Calculated properties

According to GGA-PBEsol, D022 TiAl3 (at 3 GPa) has an electronic density of states near the Fermi level (within about 0.2 eV) of 0.422 states/eV per atom, an average Fermi velocity of 4.687 10⁵ m/s, a Voigt–Reuss–Hill shear modulus of 98.50 GPa, an isotropic Young's modulus in the Voigt–Reuss–Hill (VRH) scheme of 233.5 GPa, an elastic modulus C11 of 217.9 GPa and an elastic modulus C12 of 101.5 GPa. In the lab, TiAl3 (tI8, I4/mmm) at ambient pressure shows a shear modulus of 93 GPa (polycrystal, average of single-crystal constants) and a Young's modulus of 215.7 GPa (polycrystal, average of single-crystal constants). In the lab, TiAl3 (tetragonal, I4/mmm) at ambient pressure shows a C11 of 217.7 GPa (single crystal) and a C12 of 57.7 GPa (single crystal).
At the DFT-LDA level, a two-dimensional structure of TaS2 (two layers, parallel, S over S) shows an electronic density of states near the Fermi level (within about 0.2 eV) of 0.740 states/eV per atom and an adhesion energy between the two layers of 0.183 J/m^2.
At the rev-vdW-DF2 level, MoVTe2Se2 (P3m1) shows an electronic density of states near the Fermi level (within about 0.2 eV) of 0.296 states/eV per atom, an electron spin polarization in an energy window around EF of -35.85 % and a maximum spin magnetic moment on a single atom of 0.779 μB.
At the r²SCAN level, tetragonal CoNiGe2 (P4/mmm) shows an electronic density of states near the Fermi level (within about 0.2 eV) of 0.379 states/eV per atom, an average Fermi velocity of 5.933 10⁵ m/s, an electron spin polarization in an energy window around EF of 4.91 %, a maximum spin magnetic moment on a single atom of 1.002 μB, a direction-averaged Drude plasma frequency of 6.086 eV and an ab-plane unscreened plasma frequency of 6.116 eV.
According to GGA-PBEsol, trigonal Ag2H (P-3m1) has an electronic density of states near the Fermi level (within about 0.2 eV) of 0.139 states/eV per atom, a direction-averaged Drude plasma frequency of 6.444 eV, an ab-plane unscreened plasma frequency of 5.763 eV, a Drude plasma frequency for light polarized along c of 7.626 eV, a product of resistivity and electron mean free path, averaged over directions of 14.54 10⁻¹⁶ Ω m² and a resistivity–mean free path product in the basal plane of 17.68 10⁻¹⁶ Ω m².
According to PBE+SOC, tetragonal Ru2Al3 (I4/mmm) (remark: doubtful) has an electronic density of states near the Fermi level (within about 0.2 eV) of 0.272 states/eV per atom.
According to RPBE, the (001) surface plane of B1 HfN (18.2 Å film) has an electronic density of states near the Fermi level (within about 0.2 eV) of 0.293 states/eV per atom.
According to DFT-LDA, L21 ZrCu2In has an electronic density of states near the Fermi level (within about 0.2 eV) of 0.318 states/eV per atom and an average Fermi velocity of 7.058 10⁵ m/s.
According to rev-vdW-DF2, a two-dimensional structure of NbS2 (two layers, turned 180°, S over S) has an electronic density of states near the Fermi level (within about 0.2 eV) of 0.902 states/eV per atom and an adhesion energy between the two layers of 0.270 J/m^2.
At the DFT-LDA level, BaRh2 (Fd-3m) shows an electronic density of states near the Fermi level (within about 0.2 eV) of 1.334 states/eV per atom and a maximum spin magnetic moment on a single atom of 0.001 μB.
According to DFT-LDA, the (11-20) surface plane of rhombohedral Y4AgHg2In (R-3m) (7.8 Å film) has an electronic density of states near the Fermi level (within about 0.2 eV) of 1.106 states/eV per atom.
According to PBE+SOC, B2 MgAg (Pm-3m) has an electronic density of states near the Fermi level (within about 0.2 eV) of 0.277 states/eV per atom and an average Fermi velocity of 12.67 10⁵ m/s.
At the r²SCAN level, Ta (Im-3m) (+2% biaxial strain in the (001) plane) shows an electronic density of states near the Fermi level (within about 0.2 eV) of 1.290 states/eV per atom, an average Fermi velocity of 5.953 10⁵ m/s, a direction-averaged Drude plasma frequency of 8.624 eV, an ab-plane unscreened plasma frequency of 8.430 eV, a Drude plasma frequency for light polarized along c of 8.999 eV and a product of resistivity and electron mean free path, averaged over directions of 4.436 10⁻¹⁶ Ω m². Measurements on unstrained Ta (Im-3m) find a plasma energy of 6.2 eV and a plasma energy of 7.2 eV (295 K, Drude fit).
At the vdW-DF-cx level, a two-dimensional structure of monoclinic Sn2TeS2Se (Cm) (1 layer) shows an electronic density of states near the Fermi level (within about 0.2 eV) of 0.204 states/eV per atom.
According to revPBE, orthorhombic WTaC2 (Pmm2) has an electronic density of states near the Fermi level (within about 0.2 eV) of 0.608 states/eV per atom and an average Fermi velocity of 3.674 10⁵ m/s.
According to PBE+rVV10L, rhombohedral HfMoWC2 (R3m) has an electronic density of states near the Fermi level (within about 0.2 eV) of 0.669 states/eV per atom.
According to vdW-DF-C09, cubic BiGa (Fm-3m) has an electronic density of states near the Fermi level (within about 0.2 eV) of 0.582 states/eV per atom and an average Fermi velocity of 12.62 10⁵ m/s.
At the WC level, the (100) surface plane of tetragonal Hf2Si (I4/mcm) (12.9 Å film) shows an electronic density of states near the Fermi level (within about 0.2 eV) of 0.582 states/eV per atom.
According to revPBE, hexagonal ReRu3 (P63/mmc) (+2.25% biaxial strain in the (10-10) plane) has an electronic density of states near the Fermi level (within about 0.2 eV) of 0.741 states/eV per atom.
According to DFT-LDA, a two-dimensional structure of trigonal ZrTe2 (P-3m1) (3 layers) has an electronic density of states near the Fermi level (within about 0.2 eV) of 0.320 states/eV per atom.
At the optB88-vdW level, WRe (Pm-3m) shows an electronic density of states near the Fermi level (within about 0.2 eV) of 0.892 states/eV per atom, a direction-averaged Drude plasma frequency of 8.774 eV and a product of resistivity and electron mean free path, averaged over directions of 4.761 10⁻¹⁶ Ω m².
At the DFT-LDA level, a sheet of ZrTiBr2 (two layers, parallel, Br over Ti) shows an electronic density of states near the Fermi level (within about 0.2 eV) of 0.606 states/eV per atom and an adhesion energy between the two layers of 0.171 J/m^2.
According to GGA-PBE, L10 NiCu (remark: doubtful) has an electronic density of states near the Fermi level (within about 0.2 eV) of 1.208 states/eV per atom.
According to GGA-PBEsol, cubic TiWCuAl (F-43m) has an electronic density of states near the Fermi level (within about 0.2 eV) of 0.877 states/eV per atom, an average Fermi velocity of 2.206 10⁵ m/s, a Voigt–Reuss–Hill shear modulus of 42.47 GPa, an isotropic Young's modulus in the Voigt–Reuss–Hill (VRH) scheme of 117.3 GPa, an elastic modulus C11 of 193.0 GPa and an elastic modulus C12 of 150.1 GPa.